DFT results

With DFT (r2SCAN), we obtain for the (0 0 1) surface of tetragonal Al2Au2Sm (P4/nmm) (outermost layer Sm, subsurface Au) an E_vac − E_F of 2.6 eV. With r2SCAN+rVV10, we obtain for the (211) surface of Nd3Au3Bi4 (I-43d) (ending in Bi over Nd) an E_vac − E_F of 3.9 eV. As measured, Ge2Sb2Te5 (metastable rock salt, Fm-3m) has a work function of 5.1 eV (film, (111) face, laser photoemission). Calculations on the (10-10) surface of hexagonal Ge2Sb2Te5 (P-3m1) (outermost layer Te (out of SbTe2), subsurface SbTe (out of SbTe2) and Ge2Te) with r2SCAN+rVV10 yield an E_vac − E_F of 4.7 eV. Calculations on the (1 0 0) surface of tetragonal GaFeTa4 (P4/mcc) with DFT (r2SCAN) yield an E_vac − E_F of 4.2 eV. Calculations on the (1 1 2) surface of orthorhombic MoZrGe (Pnma) with DFT (r2SCAN) yield an E_vac − E_F of 4.2 eV. With DFT (r2SCAN), we obtain for the (0001) surface of trigonal Hf6ON2 (P-31m) an E_vac − E_F of 4.4 eV. Calculations on the (11-20) surface of hexagonal VLaGe3 (P63/mmc) with DFT (r2SCAN) yield an E_vac − E_F of 4.3 eV. Calculations on the (110) surface of Mg4Pt5Al (P4/mmm) (8.3 Å film) with r2SCAN+SOC yield an E_vac − E_F of 4.3 eV. With DFT (r2SCAN), we obtain for the (100) surface of La4RuAu3 (Pm) (ending in La over Ru) an E_vac − E_F of 2.9 eV. With DFT (r2SCAN), we obtain for the (100) surface of ZrTa2C (Cmmm) an E_vac − E_F of 4.4 eV. With DFT (r2SCAN), we obtain for the (10-10) surface of KSrSb (P63/mmc) (15.0 Å film) an E_vac − E_F of 3.6 eV. Calculations on the (211) surface of Co2TiSi (Fm-3m) with DFT (r2SCAN) yield an E_vac − E_F of 3.9 eV.